We ran r2SCAN+rVV10 on rhombohedral F12Hg3Rb2Sn2 (R-3, #148) and found that its net spin moment is 0.00 μB per atom.
We ran DFT-r2SCAN on monoclinic B3LuO8Si (P21/c, #14) and found that its net spin moment is 0.00 μB per atom.
When cubic Na2Te (Fm-3m, #225) (pressure: 3 GPa) is calculated with DFT-PBEsol, the lowest zone-centre optic mode frequency (negative when imaginary) is 171.0 1/cm, the directionally averaged lattice thermal conductivity κL at 300 K is 6.747 W/mK and the average κL at 300 K (isotopically pure) is 6.888 W/mK.
We ran DFT-r2SCAN on tetragonal PRu2SiTh (P4/mmm, #123) and found that its D_calc is 9.69 g/cm3, its decomposition energy (negative if stable) is 10 meV/atom, its cohesive energy (E_coh) is 6.38 eV/atom and its DOS at the Fermi level is 0.44 per eV per atom.
We ran DFT-PBEsol on zircon-type LuVO4 (I41/amd) and found that its bulk modulus K is 147 GPa. As measured, LuVO4 (I41/amd) has a bulk modulus of 147 GPa (powder, high-pressure X-ray diffraction in methanol-ethanol).
We ran r2SCAN linear response on orthorhombic Cl2V (Pmma, #51) and found that its magnon band width W_mag (linear-response method) is 118 meV, its linear-response Curie–Weiss temperature ΘCW is -467 K and its magnon velocity from linear response is 44.5 km/s. In the lab, Cl2V (CdI2 type, P-3m1) shows a Curie-Weiss temperature of -437 K (magnetic susceptibility).
When orthorhombic FNO (P212121, #19) is calculated with r2SCAN+D4, the calculated band gap Eg is 3.55 eV.
When a cubic MgO(001) slab (Fm-3m, #225) (film 6.3 angstroms in thickness) is calculated with GLLB-SC, the calculated Eg^dir is 7.766 eV. When bulk MgO (Fm-3m) is measured, the band gap is 7.77 eV.
When cubic Co4LiY (F-43m, #216) is calculated with DFT-r2SCAN, the D_calc is 6.55 g/cm3, the cohesive energy (E_coh) is 4.11 eV/atom and the DOS at the Fermi level is 0.622 per eV per atom.
When orthorhombic RbSe4Th (Cmmm, #65) is calculated with r2SCAN+rVV10, the net spin moment is 0.00 μB per atom.
We ran r2SCAN+U on Rb2FeCl4 (I4/mmm) and found that its spin polarisation of the current along its most favourable direction is 0.0 %, its max. AM spin splitting is 0.00 eV and its avg. altermagnetic splitting ΔE_avg is 0.000 eV.
When full-Heusler MnRu2Si is calculated with DFT-r2SCAN, the D_calc is 9.30 g/cm3, the cohesive energy (E_coh) is 5.69 eV/atom and the DOS at the Fermi level is 0.49 per eV per atom.
When tetragonal CuGa2Ti (P4/mmm, #123) is calculated with r2SCAN+rVV10, the average volume per atom is 14.1 Å³ per atom.
We ran MACE-MPA-0 (machine-learned potential) on trigonal C2TaV (P-3m1, #164) and found that its Hill-averaged shear modulus GH is 165.6 GPa, its Young's modulus (Voigt–Reuss–Hill average) is 424.6 GPa, its c11 is 515.9 GPa, its c12 is 187.7 GPa, its c13 is 229.9 GPa and its c33 is 611.5 GPa.
When orthorhombic K2PdTe (Cmcm, #63) is calculated with r2SCAN+rVV10, the lowest optical phonon frequency is 51 1/cm and the highest phonon frequency at Γ with the non-analytical term correction is 196 1/cm.
We ran r2SCAN+rVV10 on a nanosheet of α-SSn (3-layer stack) and found that its cleavage energy Ecl is 0.53 J m-2.